DFT results

Li4Rb2KCsTe4 [I4mm] ((001) biaxial strain, ε_∥ = +1.5%, ε_⊥ = 0) was studied in GGA-PBEsol, where its frequency of the lowest Γ-point optical mode (negative values denote imaginary frequencies) equals 52.27 cm-1, its average ε_∞ equals 4.623, its static refractive index n(0) averaged over directions equals 2.150 and its Δn (n_e − n_o) equals -0.092.
Within DFT-LDA, InLiTe2 [P-3m1] (+0.75% [11-20] uniaxial strain) is found to have a frequency of the lowest Γ-point optical mode (negative values denote imaginary frequencies) of 89.46 cm-1.
Mg2Hg2STe3 [R3m] was studied in MACE-MPA-0 (machine-learned potential), where its frequency of the lowest Γ-point optical mode (negative values denote imaginary frequencies) equals 20.74 cm-1.
In2GaAsBi2 [I-4m2] was studied in PET-MAD-S 1.6 (machine-learned potential), where its frequency of the lowest Γ-point optical mode (negative values denote imaginary frequencies) equals 37.60 cm-1.
Cu2ScAlSe4 [I-42m] (+1.5% biaxial strain in the (001) plane) was studied in r2SCAN meta-GGA, where its frequency of the lowest Γ-point optical mode (negative values denote imaginary frequencies) equals 57.39 cm-1, its average ε_∞ equals 7.555 and its static refractive index n(0) averaged over directions equals 2.749.
Within GGA-PBEsol, CuAuRb2Se2 [C2/m] is found to have a frequency of the lowest Γ-point optical mode (negative values denote imaginary frequencies) of 24.40 cm-1, an average ε_∞ of 5.130 and a static refractive index n(0) averaged over directions of 2.265.
CuPd2Fe [P4/mmm] (+0.75% [001] uniaxial strain) was studied in HSE06 hybrid DFT (remark: doubtful: the cells may be in different spin or electronic states, so their differences needn't come from the stated change), where its frequency of the lowest Γ-point optical mode (negative values denote imaginary frequencies) equals -141.8 cm-1.
Within GGA-PBEsol, thortveitite-type In2Si2O7 (-0.8% [010] uniaxial strain) is found to have a frequency of the lowest Γ-point optical mode (negative values denote imaginary frequencies) of 106.5 cm-1, an average ε_∞ of 3.513 and a static refractive index n(0) averaged over directions of 1.874.
Within PET-MAD-S 1.6 (machine-learned potential), InAl3AsBi3 [Amm2] is found to have a frequency of the lowest Γ-point optical mode (negative values denote imaginary frequencies) of 35.26 cm-1, an average lattice thermal conductivity at 300 K of 12.19 W/m·K and a κ_l,avg (300 K, no isotope scattering) of 12.19 W/m·K.
Within r2SCAN meta-GGA, AlGa2ZnBa [I-4m2] (-1% [001] uniaxial strain) is found to have a frequency of the lowest Γ-point optical mode (negative values denote imaginary frequencies) of 73.87 cm-1.
Within HSE06 hybrid DFT, α-GeTe [R3m] (+1% uniaxial strain along [1-100]) is found to have a frequency of the lowest Γ-point optical mode (negative values denote imaginary frequencies) of 98.84 cm-1.
Within PET-OMAD-S (machine-learned potential), cinnabar-type HgTe is found to have a frequency of the lowest Γ-point optical mode (negative values denote imaginary frequencies) of 17.03 cm-1.
SnIn2MgN4 [I-42m] was studied in r2SCAN meta-GGA, where its frequency of the lowest Γ-point optical mode (negative values denote imaginary frequencies) equals 137.4 cm-1.
Hg4SiGe3Te4 [P3m1] ((0001) biaxial strain, ε_∥ = -2.25%, ε_⊥ = 0) was studied in PET-OMat-S (machine-learned potential), where its frequency of the lowest Γ-point optical mode (negative values denote imaginary frequencies) equals 37.79 cm-1.
Within DFT-LDA, CaSnBr4 [C2/m] is found to have a frequency of the lowest Γ-point optical mode (negative values denote imaginary frequencies) of 31.73 cm-1.
Within r2SCAN meta-GGA, LaSnN2I [P21/m] (at 2 GPa) is found to have a frequency of the lowest Γ-point optical mode (negative values denote imaginary frequencies) of 55.77 cm-1.
PtAlO4 [Cmmm] was studied in GGA-PBEsol, where its frequency of the lowest Γ-point optical mode (negative values denote imaginary frequencies) equals 148.3 cm-1, its λ equals 0.114 and its electronic mean free path at T = 300 K equals 16.73 nm.
D019 Ir3W [P6_3/mmc] was studied in PET-OMat-S (machine-learned potential), where its frequency of the lowest Γ-point optical mode (negative values denote imaginary frequencies) equals 81.79 cm-1.
Within PET-OMat-S (machine-learned potential), Zr2HfCN2 [Immm] is found to have a frequency of the lowest Γ-point optical mode (negative values denote imaginary frequencies) of 141.2 cm-1.
Within r2SCAN meta-GGA, Ga2NAs [P3m1] (under biaxial strain of +0.5% in the (11-20) plane) is found to have a frequency of the lowest Γ-point optical mode (negative values denote imaginary frequencies) of 53.07 cm-1.
Within GGA-PBEsol, Lu3C [Immm] is found to have a frequency of the lowest Γ-point optical mode (negative values denote imaginary frequencies) of 84.00 cm-1.
Within HSE06 hybrid DFT, RuMoNbTi [F-43m] is found to have a frequency of the lowest Γ-point optical mode (negative values denote imaginary frequencies) of 201.9 cm-1.
Within GGA-PBEsol, Be2Mg2SSe3 [P3m1] is found to have a frequency of the lowest Γ-point optical mode (negative values denote imaginary frequencies) of 33.75 cm-1, an average ε_∞ of 5.307, a static refractive index n(0) averaged over directions of 2.304 and a Δn (n_e − n_o) of 0.002.
Within GGA-PBEsol, Cd3HgS3Se [P3m1] is found to have a frequency of the lowest Γ-point optical mode (negative values denote imaginary frequencies) of 25.74 cm-1 and a lattice thermal conductivity perpendicular to the c axis at 300 K of 3.428 W/m·K.
Within r2SCAN meta-GGA, ZnCoRe2 [P4mm] (in the unit cell of Mn2CoZn) is found to have a frequency of the lowest Γ-point optical mode (negative values denote imaginary frequencies) of 131.7 cm-1.
Within Stillinger-Weber (force field), wurtzite CdS [P6_3mc] (-1.5% [1-100] uniaxial strain) is found to have a frequency of the lowest Γ-point optical mode (negative values denote imaginary frequencies) of 96.28 cm-1.
Within GGA-PBEsol, Y3Au2In [P4/mmm] is found to have a frequency of the lowest Γ-point optical mode (negative values denote imaginary frequencies) of 47.06 cm-1.
hexagonal MoTe2 (at p = 1 GPa) was studied in rev-vdW-DF2, where its frequency of the lowest Γ-point optical mode (negative values denote imaginary frequencies) equals 28.20 cm-1, its average lattice thermal conductivity at 300 K equals 15.93 W/m·K, its lattice thermal conductivity perpendicular to the c axis at 300 K equals 22.06 W/m·K, its c-axis lattice thermal conductivity at 300 K equals 3.649 W/m·K and its κ_l,avg (300 K, no isotope scattering) equals 16.97 W/m·K. In the lab, MoTe2 (P63/mmc) at ambient pressure shows a thermal conductivity of 2.5 W/(m K) (single crystal, along c, 300 K, TDTR) and a thermal conductivity of 19 W/(m K) (single crystal, in the basal plane, 300 K, beam-offset TDTR).
AlGaCu2S2Se2 [C2] was studied in r2SCAN meta-GGA, where its frequency of the lowest Γ-point optical mode (negative values denote imaginary frequencies) equals 67.12 cm-1.
Within MACE-MPA-0 (machine-learned potential), Mo2PtAu [Cmmm] is found to have a frequency of the lowest Γ-point optical mode (negative values denote imaginary frequencies) of -57.71 cm-1.
Sn2NbTa2 [P4/mbm] was studied in PET-OMAD-S (machine-learned potential), where its frequency of the lowest Γ-point optical mode (negative values denote imaginary frequencies) equals 29.80 cm-1.
Within DFT-LDA, AuAg2 [I4/mmm] (under biaxial strain of +3% in the (001) plane) is found to have a frequency of the lowest Γ-point optical mode (negative values denote imaginary frequencies) of 109.0 cm-1.